{"formula": "As1 In4 N1 P2", "sg": "Pmm2, #25", "case": "ordered Pmm2 structure with 29% unlike-atom pairs", "xc": "PET-OMat-S (machine-learned potential)", "V/N [A^3/atom]": 24.1}
{"formula": "Ca1 Ge4 Ir4 Sr1", "sg": "Cmmm, #65", "case": "ε_biax = +1.5% in the (001) plane", "xc": "optB88-vdW", "V/N [A^3/atom]": 19.5}
{"formula": "B8 Hg9 Pr4 Rh12 Ru3", "sg": "P6/mmm, #191", "xc": "r2SCAN", "V/N [A^3/atom]": 16.7}
{"formula": "Au1 Ir5", "sg": "P4/mmm, #123", "xc": "HSE06", "V/N [A^3/atom]": 14.5}
{"formula": "PtCu6Au", "sg": "Fm-3m", "xc": "r2SCAN", "V/N [A^3/atom]": 12.7}
{"formula": "Al1 Rh1 Ti2", "sg": "F-43m, #216", "xc": "r2SCAN", "V/N [A^3/atom]": 15.2}
{"formula": "F6 Pd1 Sr1", "sg": "Fm-3m, #225", "xc": "LDA", "V/N [A^3/atom]": 18.9}
{"formula": "Br2 Cl1 Rb3", "sg": "P-3m1, #164", "xc": "r2SCAN+rVV10", "V/N [A^3/atom]": 32.4}
{"formula": "NiGaAl", "sg": "Pnma", "xc": "r2SCAN", "V/N [A^3/atom]": 14.6}
{"formula": "At3 Br1 N4 Zr4", "sg": "Fmm2, #42", "xc": "HSE06+D3(BJ)", "V/N [A^3/atom]": 23.4}
{"formula": "CmBr2Cl", "sg": "Pm, #6", "xc": "r2SCAN+rVV10", "V/N [A^3/atom]": 27.6}
{"formula": "long-period superstructure ε-Cu3Sn", "xc": "LDA", "V/N [A^3/atom]": 13.3, "experiment": "volume = 14.29 Å³/atom (293 K, diffraction)"}